Computed values

full-Heusler Cu2MnIn was studied in r2SCAN, at 300 K with vibrations, where its r2SCAN volume at 300 K including vibrational effects equals 14.95 Å^3/atom. Measurements on it find a volume of 14.80 Å³/atom (diffraction).
AlTiSbO6 (space group #102) was studied in r2SCAN, at 300 K with vibrations, where its r2SCAN volume at 300 K including vibrational effects equals 10.38 Å^3/atom.
Within r2SCAN+rVV10, at 300 K with vibrations, Li26AgBi9 (space group #193) is found to have a r2SCAN volume at 300 K including vibrational effects of 21.46 Å^3/atom.
Sr5Sn2As6 (space group Pbam) was studied in r2SCAN+rVV10, at 300 K with vibrations, where its r2SCAN volume at 300 K including vibrational effects equals 29.13 Å^3/atom. When Sr5Sn2As6 (Pbam) is measured, the volume is 28.80 Å³/atom (150 K, diffraction).
VO (space group #59) was studied in r2SCAN, at 300 K with vibrations, where its r2SCAN volume at 300 K including vibrational effects equals 9.84 Å^3/atom. Experiment gives VO (Fm-3m) a volume of 8.74 Å³/atom (diffraction).
Within r2SCAN, at 300 K with vibrations, AuGe2 (space group #61) is found to have a r2SCAN volume at 300 K including vibrational effects of 19.86 Å^3/atom.